Simulation summary

double perovskite RuLa<sub>2</sub>NaO<sub>6</sub> was studied in r2SCAN meta-GGA, where its pressure derivative of the highest mode frequency equals 5.7 cm-1/GPa, its γ<sub>i</sub> of the highest-frequency mode equals 0.98, its lowest Grüneisen parameter among modes from 50 cm-1 upward equals 0.25 and its K<sub>0</sub> equals 115 GPa.
hcp nickel was studied in r2SCAN meta-GGA, where its pressure derivative of the highest mode frequency equals 3.1 cm-1/GPa, its γ<sub>i</sub> of the highest-frequency mode equals 2.26, its lowest Grüneisen parameter among modes from 50 cm-1 upward equals 0.6 and its K<sub>0</sub> equals 213 GPa. Experimentally, Ni (phase not stated) has a bulk modulus of 186 GPa (measurement temperature between 1 and 300 K).
NdAg2Ge2 (I4/mmm) was studied in r2SCAN meta-GGA, where its pressure derivative of the highest mode frequency equals 5.1 cm-1/GPa, its γ<sub>i</sub> of the highest-frequency mode equals 1.73, its lowest Grüneisen parameter among modes from 50 cm-1 upward equals 1.73 and its K<sub>0</sub> equals 91 GPa.
Within r2SCAN+rVV10, rhombohedral tantalum disulfide (#166) is found to have a pressure derivative of the highest mode frequency of 5.3 cm-1/GPa, a γ<sub>i</sub> of the highest-frequency mode of 0.50, a lowest Grüneisen parameter among modes from 50 cm-1 upward of 0.23 and a K<sub>0</sub> of 37 GPa.
cinnabar-type mercury selenide was studied in r2SCAN+rVV10, where its pressure derivative of the highest mode frequency equals -3.1 cm-1/GPa, its γ<sub>i</sub> of the highest-frequency mode equals -0.35, its lowest Grüneisen parameter among modes from 50 cm-1 upward equals -1.1 and its K<sub>0</sub> equals 25 GPa. As measured, HgSe (F-43m) has a bulk modulus of 50 GPa.
tetragonal Ni<sub>2</sub>ZrSi<sub>2</sub> (#139) was studied in r2SCAN meta-GGA, where its pressure derivative of the highest mode frequency equals 5.1 cm-1/GPa, its γ<sub>i</sub> of the highest-frequency mode equals 1.89, its lowest Grüneisen parameter among modes from 50 cm-1 upward equals 1.52 and its K<sub>0</sub> equals 183 GPa.
orthorhombic RhTiAs (#62) was studied in r2SCAN meta-GGA, where its pressure derivative of the highest mode frequency equals 3.0 cm-1/GPa, its γ<sub>i</sub> of the highest-frequency mode equals 1.84, its lowest Grüneisen parameter among modes from 50 cm-1 upward equals 1.6 and its K<sub>0</sub> equals 193 GPa.
wolframite-type ScTaO4 (P2/c) was studied in r2SCAN meta-GGA, where its pressure derivative of the highest mode frequency equals 4.4 cm-1/GPa, its γ<sub>i</sub> of the highest-frequency mode equals 0.99, its lowest Grüneisen parameter among modes from 50 cm-1 upward equals -3.02 and its K<sub>0</sub> equals 189 GPa.